AgMo6Se8 (rhombohedral, R-3, Z = 3, hexagonal axes) | measured | unit cell volume 911.3 Å³, or 20.25 Å³ per atom
BaV10O15 (Pbca, 104 atoms per cell, diffraction) | measured | unit cell volume 1080 Å³, or 10.39 Å³ per atom
TmCu2Ge2 (I4/mmm, 10 atoms per cell, polycrystal, 300 K, powder X-ray diffraction) | measured | unit cell volume 164.5 Å³, or 16.45 Å³ per atom
CoSi (cubic chiral CoSi (B20), P213, 8 atoms per cell) | measured | unit cell volume 87.41 Å³, or 10.93 Å³ per atom
Sr2GeSe4 (Ama2, 28 atoms per cell, diffraction) | measured | unit cell volume 803.5 Å³, or 28.70 Å³ per atom
Pt (Fm-3m, 4 atoms per cell, diffraction) | measured | unit cell volume 61.07 Å³, or 15.27 Å³ per atom
Ga2O3 (corundum type, R-3c, hexagonal axes, 30 atoms per cell) | measured | unit cell volume 289.7 Å³, or 9.66 Å³ per atom
GeI2 (P-3m1, Z = 1, X-ray powder diffraction) | measured | unit cell volume 106.9 Å³, or 35.62 Å³ per atom
GdCrO4 (I41/a, 24 atoms per cell, X-ray powder diffraction) | measured | unit cell volume 292.1 Å³, or 12.17 Å³ per atom
MgAl2O4 (spinel, Fd-3m, Z = 8) | measured | unit cell volume 532 Å³, or 9.50 Å³ per atom
BaRh2P2 (ThCr2Si2-type tetragonal, I4/mmm, Z = 2, single crystal, single-crystal X-ray diffraction) | measured | unit cell volume 194.3 Å³, or 19.43 Å³ per atom
CuS (covellite, P63/mmc, Z = 6, single crystal, single-crystal XRD) | measured | unit cell volume 204.4 Å³, or 17.04 Å³ per atom
SiO2 (Cc, Z = 48, 298 K, diffraction) | measured | unit cell volume 2123 Å³, or 14.74 Å³ per atom
LiCrO2 (alpha-NaFeO2 type layered, R-3m, hexagonal axes, 12 atoms per cell, hexagonal setting, powder X-ray diffraction) | measured | unit cell volume 104.4 Å³, or 8.70 Å³ per atom
KAlF4 (tetragonal, P4/mmm, 6 atoms per cell) | measured | unit cell volume 77.37 Å³, or 12.89 Å³ per atom
CsO2 (I4/mmm, Z = 2, 290 K, time-of-flight neutron powder diffraction) | measured | unit cell volume 145.8 Å³, or 24.30 Å³ per atom
PbO (P4/nmm, 4 atoms per cell, 295 K, diffraction) | measured | unit cell volume 79.33 Å³, or 19.83 Å³ per atom
Cs2U2S3O16 (P-421m, 46 atoms per cell, 150 K, diffraction) | measured | unit cell volume 749.6 Å³, or 16.30 Å³ per atom
TmSi2Ni10 (P4/nmm, 26 atoms per cell, diffraction) | measured | unit cell volume 310.5 Å³, or 11.94 Å³ per atom
BaB2O4 (β, R3c, hexagonal axes, Z = 18, single crystal) | measured | unit cell volume 1730 Å³, or 13.73 Å³ per atom
ZrPo (P63/mmc, 4 atoms per cell) | measured | unit cell volume 97.2 Å³, or 24.30 Å³ per atom
Th6Mg23 (Th6Mn23 type, Fm-3m, Z = 4) | measured | unit cell volume 2906 Å³, or 25.05 Å³ per atom
BaGd2ZnO5 (Pnma, 36 atoms per cell, powder X-ray Rietveld refinement) | measured | unit cell volume 516.3 Å³, or 14.34 Å³ per atom
SmFeSb3 (Pbcm, Z = 8, 298 K, diffraction) | measured | unit cell volume 932.2 Å³, or 23.31 Å³ per atom